Simulation summary

Crystal	Symmetry	System	Method	Theoretical energy gap [eV]	measured
K5Na7O6	C2	-	HSE06	3.3	-
HgZnSeTe	P3m1, trigonal	-	PBEsol	0.0	-
ScAl2N3	I-4m2, tetragonal	[110] axis strained uniaxially by -1.5%	HSE06	3.6	-
PbUO2F4	P-3m1, trigonal	-	r2SCAN	0.1	-
ordered In0.5Al0.5N	P3m1, trigonal	+1.6% biaxial strain parallel to (0001), zero out-of-plane strain	AM05	1.0	In0.5Al0.5N (alloy, wurtzite, P63mc): optical gap = 2.56 eV (film, sputtered on sapphire, degenerate n-type 10^20-10^21 cm-3, Burstein-Moss shifted)
NaLaGe2O6	Pmn2_1, orthorhombic	-	r2SCAN	2.0	-
antiperovskite Ag3SBr	-	-	DD-r²SCANH with spin-orbit coupling	2.4	Ag3SBr (cubic anti-perovskite, Pm-3m): band gap = 0.97 eV (film, photothermal deflection spectroscopy)
rhombohedral GeTe	-	-	HSE06@PBE	0.6	optical gap = 0.8 eV (crystalline, approximate absorption edge, probably Burstein-shifted above the true gap)
PdPtSn2	P-3m1, trigonal	-	r2SCAN	0.0	-
Gd2Y4O9	C2/m, monoclinic	-	PBE	3.4	-
La2InSe4Br	C2/m, monoclinic	-	HSE06	1.2	-
Sr2La2Cr3MoO12	C2/m, monoclinic	-	r2SCAN	0.1	-